Simulation summary

Measurements on ZnS (P63mc) find a band gap of 3.87 eV.
Q: What does HSE06 with spin-orbit coupling give for wurtzite ZnS (P63mc)?
A: The calculated band gap is 3.42 eV.

Task: estimate the r2SCAN meta-GGA result for Cs3Co2H9 (#160).
Answer: calculated band gap 2.02 eV

Q: What does GW (G0W0@PBE) give for ScAlN2 (#115)?
A: The calculated band gap is 3.07 eV.

Task: estimate the HSE06 hybrid DFT result for strontium diiodide (#60).
Answer: calculated band gap 4.97 eV

Q: What does GW (G0W0@PBE) give for NaLaSn2O6 (Fm-3m)?
A: The calculated band gap is 3.17 eV.

Experimentally, unstrained ScAs (Fm-3m) has a band gap of 0 eV (metallic, no gap).
Task: estimate the DFT (PBEsol) result for rock-salt ScAs (Fm-3m) (+1.2% biaxial strain in the (001) plane).
Answer: calculated band gap 0.00 eV

Experiment gives NaRhO2 (R-3m) a band gap of 1.8 eV (298 K, UV-vis diffuse reflectance).
Task: estimate the GLLB-SC result for O3-NaRhO2 (R-3m).
Answer: calculated band gap 2.65 eV

In the lab, CuTaN2 (R-3m) shows a band gap of 1.5 eV (delafossite, powder, diffuse reflectance).
Q: What does r²SCAN+rVV10 give for delafossite copper tantalum nitride (#166)?
A: The calculated band gap is 0.71 eV.